Simulation summary

Calculations on Cr5Se6S2 (space group P-3m1) with r²SCAN yield a shear modulus μ of 37.0 GPa, an E of 91.2 GPa, a Poisson's ratio of 0.23, a density ρ of 5.13 g/cm^3, a bulk modulus of 54.6 GPa and an A^U of 0.32. With r²SCAN, we obtain for Cu2ZrSc (space group Pm) a shear modulus μ of 38.2 GPa, an E of 102 GPa, a Poisson's ratio of 0.33, a density ρ of 6.30 g/cm^3, a bulk modulus of 98.0 GPa and an A^U of 2.6. With r²SCAN, we obtain for SnAuLi (space group P6_3/mmc) a shear modulus μ of 17.5 GPa, an E of 48.5 GPa, a Poisson's ratio of 0.38, a density ρ of 9.24 g/cm^3, a bulk modulus of 68.1 GPa and an A^U of 2.8. With r²SCAN, we obtain for WLa2O6 (space group Pmn2_1) a shear modulus μ of 49 GPa and an E of 131 GPa. Calculations on ordered Tm2Se1.5S1.5 (space group I2_13) with r²SCAN yield a shear modulus μ of 29 GPa and an E of 75 GPa. Calculations on SnSb2Te4 (space group R-3m) with r²SCAN+rVV10 yield a shear modulus μ of 23 GPa and an E of 55 GPa. With r²SCAN, we obtain for Ti3GeC2 (space group P6_3/mmc) a shear modulus μ of 138 GPa, an E of 332 GPa, a Poisson's ratio of 0.21, a density ρ of 5.42 g/cm^3, a bulk modulus of 188 GPa and an A^U of 0.00. Measurements on it find a shear modulus of 142 GPa (300 K, ultrasonic pulse echo), a Young's modulus of 321 GPa (300 K, resonant ultrasound spectroscopy), a Poisson's ratio of 0.196 (300 K, resonant ultrasound spectroscopy), a density of 5.55 g/cm³ (theoretical density from lattice parameters) and a bulk modulus of 186 GPa (300 K, ultrasonic pulse echo). Calculations on IrTa7 (space group Pm-3) with r²SCAN yield a shear modulus μ of 97.2 GPa, an E of 255 GPa, a Poisson's ratio of 0.31, a density ρ of 17.2 g/cm^3, a bulk modulus of 229 GPa and an A^U of 0.15. With r²SCAN+rVV10, we obtain for Bi2Ba5P (space group C2/c) a shear modulus μ of 11.8 GPa, an E of 30.5 GPa, a Poisson's ratio of 0.30, a density ρ of 5.40 g/cm^3, a bulk modulus of 25.0 GPa and an A^U of 1.4. With r²SCAN, we obtain for Ir3Zr2Si5 (space group Ibam) a shear modulus μ of 80.3 GPa, an E of 213 GPa, a Poisson's ratio of 0.32, a density ρ of 9.52 g/cm^3, a bulk modulus of 198 GPa and an A^U of 0.40. Calculations on In3PO4 (space group P6_3) with r²SCAN yield a shear modulus μ of 16.3 GPa, an E of 37.8 GPa, a Poisson's ratio of 0.16, a density ρ of 5.03 g/cm^3, a bulk modulus of 18.0 GPa and an A^U of 0.39. With r²SCAN, we obtain for Rh3TbC (space group Pm-3m) a shear modulus μ of 81.5 GPa, an E of 217 GPa, a Poisson's ratio of 0.33, a density ρ of 11.1 g/cm^3, a bulk modulus of 214 GPa and an A^U of 0.00.